Calculated properties

At the PET-MAD-S 1.6+D3(BJ) (machine-learned potential) level, rhombohedral zinc germanium nitride in R-3m (remark: doubtful) shows a mean lattice thermal conductivity at 300 K of 7.092 W/(m K), a lattice thermal conductivity across the c axis at 300 K of 7.919 W/(m K), a lattice thermal conductivity along the c axis at 300 K of 5.440 W/(m K) and a mean lattice thermal conductivity at 300 K with a single isotope of each element of 7.210 W/(m K).

According to PET-OMat-S (machine-learned potential), 2H delafossite copper aluminum oxide has a mean lattice thermal conductivity at 300 K of 45.14 W/(m K), a lattice thermal conductivity across the c axis at 300 K of 43.83 W/(m K), a lattice thermal conductivity along the c axis at 300 K of 47.77 W/(m K) and a mean lattice thermal conductivity at 300 K with a single isotope of each element of 45.72 W/(m K). When CuAlO2 (delafossite, R-3m) is measured, the thermal conductivity is 3.5 W/(m K) (298 K).

At the PET-OMAD-S (machine-learned potential) level, SiC in P3m1 (+1% uniaxial strain along [1-100]) shows a mean lattice thermal conductivity at 300 K of 289.2 W/(m K), a lattice thermal conductivity across the c axis at 300 K of 329.9 W/(m K), a lattice thermal conductivity along the c axis at 300 K of 208.0 W/(m K) and a mean lattice thermal conductivity at 300 K with a single isotope of each element of 323.0 W/(m K). Experiment gives SiC (6H, P63mc) a thermal conductivity of 4.9 W/(cm K) (single crystal, in the basal plane, 300 K, n-type, N impurity 1e17 per cm3, longitudinal heat flow). Experiment gives unstrained SiC (6H, P63mc) a thermal conductivity of 273 W/(m K) (single crystal, along c, 300 K, semi-insulating). Experiment gives unstrained SiC (phase not stated) a thermal conductivity of 500 W/(m K) (approximate).

At the PET-OMat-S+D3(BJ) (machine-learned potential) level, anatase (titanium dioxide) shows a mean lattice thermal conductivity at 300 K of 8.805 W/(m K), a lattice thermal conductivity across the c axis at 300 K of 10.66 W/(m K), a lattice thermal conductivity along the c axis at 300 K of 5.086 W/(m K) and a mean lattice thermal conductivity at 300 K with a single isotope of each element of 8.830 W/(m K). Measurements on TiO2 (I41/amd) find a thermal conductivity of 13.9 W/(m K) (film, 345 nm, in the basal plane, 295 K, beam-offset time-domain thermoreflectance) and a thermal conductivity of 4.3 W/(m K) (film, 345 nm, along c, 295 K, time-domain thermoreflectance). Measurements on TiO2 (anatase, I41/amd) find a thermal conductivity of 5.7 W/(m K) (300 nm polycrystalline sputtered film, through-thickness, electrical conductivity below 3 S/m, pulsed light heating thermoreflectance).

At the PET-MAD-S 1.6 (machine-learned potential) level, antifluorite lithium selenide in Fm-3m shows a mean lattice thermal conductivity at 300 K of 11.35 W/(m K) and a mean lattice thermal conductivity at 300 K with a single isotope of each element of 12.38 W/(m K).

At the PET-OMAD-S (machine-learned potential) level, rhombohedral Sc3AlN4 (scandium aluminum nitride) in R-3m shows a mean lattice thermal conductivity at 300 K of 19.22 W/(m K), a lattice thermal conductivity across the c axis at 300 K of 20.73 W/(m K), a lattice thermal conductivity along the c axis at 300 K of 16.19 W/(m K) and a mean lattice thermal conductivity at 300 K with a single isotope of each element of 19.22 W/(m K).

According to PET-OMat-S (machine-learned potential), rhombohedral Al1 B1 P2 in R3m has a mean lattice thermal conductivity at 300 K of 59.44 W/(m K), a lattice thermal conductivity across the c axis at 300 K of 56.41 W/(m K), a lattice thermal conductivity along the c axis at 300 K of 65.49 W/(m K) and a mean lattice thermal conductivity at 300 K with a single isotope of each element of 60.16 W/(m K).

At the PET-OMat-S+D3(BJ) (machine-learned potential) level, α-copper gallium oxide (+1.2% [0001] uniaxial strain) shows a mean lattice thermal conductivity at 300 K of 22.30 W/(m K), a lattice thermal conductivity across the c axis at 300 K of 16.40 W/(m K), a lattice thermal conductivity along the c axis at 300 K of 34.10 W/(m K) and a mean lattice thermal conductivity at 300 K with a single isotope of each element of 22.64 W/(m K).